First-principles data

r²SCAN+rVV10 run on C10H18N4O3 (space group #63) finished: mean atomic volume = 8.0 A^3/atom
r²SCAN run on YFeRu (space group Imma) finished: mean atomic volume = 17.3 A^3/atom
rMS-RPBEl run on LaYSi2 (space group #38) finished: mean atomic volume = 23.9 A^3/atom
PBEsol run on TiNi4Pt (space group F-43m), at 10 GPa finished: mean atomic volume = 11.3 A^3/atom
HSE06+D3(BJ) run on HfPtS2Se2 (space group #164) finished: mean atomic volume = 20.9 A^3/atom
r²SCAN run on ZrNb(PO4)3 (space group #161) finished: mean atomic volume = 14.8 A^3/atom
r²SCAN run on Cs3AgCa2F9 (space group C2/m) finished: mean atomic volume = 18.2 A^3/atom
r²SCAN run on Li2NdPmSe4 (space group #10) finished: mean atomic volume = 24.8 A^3/atom
EAM (force field) run on AgCu (space group P21/m), -0.75% uniaxial strain along [001] finished: mean atomic volume = 14.5 A^3/atom
r²SCAN run on TaAlGe (space group #107) finished: mean atomic volume = 16.2 A^3/atom
HISS run on PdCo2Sn4 (space group C2/m), -0.8% biaxial strain in the (100) plane finished: mean atomic volume = 17.9 A^3/atom
r²SCAN-L run on ZrPtGe (space group #216), -3% biaxial strain in the (001) plane finished: mean atomic volume = 19.4 A^3/atom [experiment: unstrained ZrPtGe (Pnma): volume 16.91 Å³/atom (295 K, diffraction)]
r²SCAN+rVV10 run on Sr2Pd4AuBi3 (space group P-4m2) finished: mean atomic volume = 24.0 A^3/atom
r²SCAN run on LaYS2F2 (space group #99) finished: mean atomic volume = 17.7 A^3/atom
r²SCAN run on CaMg3Ge2 (space group #12) finished: mean atomic volume = 22.2 A^3/atom
r²SCAN+U run on CaMn2SnO6 (space group #4) finished: mean atomic volume = 11.0 A^3/atom